Simulation summary

Q: What does PET-OMAD-S (machine-learned potential) give for Ca3NSb (space group Pm-3m, no. 221) (-1.6% uniaxial strain along [001])?
A: The cell volume per atom is 21.9 Å^3/atom.
In the lab, unstrained Ca3NSb (Pm-3m) shows a volume of 22.87 Å³/atom (diffraction).

Q: What does DFT (PBEsol) give for NaSnSi (space group P4/nmm)?
A: The cell volume per atom is 26.1 Å^3/atom.

Q: What does DFT (PBEsol) give for NaCl?
A: The shear modulus (VRH average) is 15.26 GPa, the modulus of elasticity (Hill average) is 38.29 GPa, the elastic constant C11 is 55.24 GPa, the elastic constant C12 is 11.34 GPa, the elastic constant C44 is 11.92 GPa and the Poisson's ratio (Voigt–Reuss–Hill average) is 0.254.
Measurements on it find a shear modulus of 14.8 GPa (treated as isotropic solid), a Young's modulus of 39 GPa, a C11 of 48.7 GPa (single crystal, 300 K), a C12 of 12.7 GPa (NaCl type, single crystal), a C44 of 12.6 GPa (single crystal, 298 K, adiabatic) and a Poisson's ratio of 0.25 (298 K).

Q: What does r²SCAN+rVV10 give for LiBiSe2 (space group I4_1/amd, no. 141)?
A: The cell volume per atom is 24.1 Å^3/atom.

Task: estimate the r²SCAN+U result for KNiCl3 (space group P6_3/mmc, no. 194).
Answer: magnetic moment per atom 0.00 Bohr magnetons per atom

Task: estimate the r²SCAN+rVV10 result for Cs2AgBiI6 (space group I4/m, no. 87).
Answer: ρ 5.21 g/cm3, formation energy with respect to competing phases 9 meV/atom and E_coh per atom 2.60 eV per atom

Q: What does DFT (r2SCAN) give for CsNbTeBr4 (space group Imm2, no. 44)?
A: The enthalpy of formation is -1.21 eV per atom.

Q: What does DFT (PBE) give for Sc2CrRh5B2 (space group P4/mbm, no. 127)?
A: The magnetic moment per atom is 0.00 Bohr magnetons per atom.

Q: What does DFT (r2SCAN) give for Hf3H2F10 (space group P-1, no. 2)?
A: The static relative permittivity is 11.7.

Q: What does hybrid DFT (HSE06) give for Be2HCl3 (space group P-31m, no. 162)?
A: The computed E_g (direct) is 7.32 eV.

Q: What does DFT (PBEsol) give for ordered Sc0.5Al0.5N (space group P3m1, no. 156)?
A: The cell volume per atom is 12.2 Å^3/atom.

Task: estimate the r²SCAN+rVV10 result for Ni2MnSe4 (space group C2/m, no. 12).
Answer: ρ 6.49 g/cm3, formation energy with respect to competing phases 53 meV/atom, E_coh per atom 3.92 eV per atom and D(E_F) 0.49 per eV per atom

Q: What does DFT (PBEsol) give for TiCu2Al (space group P4mm)?
A: The elastic constant C13 is 133.0 GPa, the elastic constant C33 is 145.1 GPa, the elastic constant C44 is 104.1 GPa, the polarization-averaged intraband plasma energy is 4.507 eV, the intraband plasma frequency ω_p (E ∥ ab) is 4.378 eV and the Drude plasma energy ħω_p along the c axis is 4.755 eV.

Q: What does DFT (r2SCAN) give for YMgPd (space group P-62m, no. 189) (no spin)?
A: The cell volume per atom is 21.6 Å^3/atom.

Q: What does an independent-particle absorption spectrum (r²SCAN+rVV10, shifted to HSE06's gap) give for RbTaO2Cl2 (space group P4/mmm, no. 123) (gap: HSE06, wavelength: 589, thickness: 500)?
A: The Abbe number (ν_d) is 22.9.

Task: estimate the RPBE against the same mixture result for IrTe (space group P63/mmc) (compare: mixture).
Answer: ΔE_RPBE vs. competing-phase mixture 313 meV/atom

Task: estimate the DFT (r2SCAN) result for KTaSe3 (space group P2_1, no. 4).
Answer: magnetic moment per atom 0.00 Bohr magnetons per atom

Q: What does r²SCAN+U, with Ce³⁺ and U = 5 eV give for CeNiAl2 (space group Cmcm, no. 63) (U: 5, valence: 3)?
A: The position of the highest occupied 4f level (r2SCAN+U) is -2.8 eV and the energy position of the first unoccupied 4f state from r²SCAN+U is 2.9 eV.

Task: estimate the DFT (PBE) result for a 2D form of PtSe2 (-1.2% uniaxial strain in its plane, at right angles to a shortest lattice vector).
Answer: computed min. direct gap 1.509 eV

Task: estimate the DFT (r2SCAN) result for Ta3SnH2 (space group Ama2, no. 40).
Answer: lowest optic-mode frequency ω_opt,min 88 cm-1, maximum zone-center phonon frequency without the nonanalytic correction 1568 cm-1 and vibrational frequency of hydrogen moving in phase with its own copies 1277 cm-1

Q: What does r²SCAN+U give for monoclinic LiMnO2?
A: The ρ is 4.22 g/cm3.
Experimentally, LiMnO2 (orthorhombic, Pmmn) has a density of 4.2 g/cm³.

Q: What does r²SCAN+rVV10 give for Tl3Ac2Br15 (space group R32)?
A: The enthalpy of formation is -1.19 eV per atom.

Q: What does MEAM (force field) give for B2 PdCu (space group Pm-3m)?
A: The cell volume per atom is 12.7 Å^3/atom.
In experiments on PdCu (Pm-3m), the volume is 13.34 Å³/atom (diffraction).

Q: What does DFT-LDA give for Ta2NbN3 (space group P-6m2)?
A: The D(E) averaged from about 0.2 eV below to about 0.2 eV above E_F is 0.067 states/eV per atom.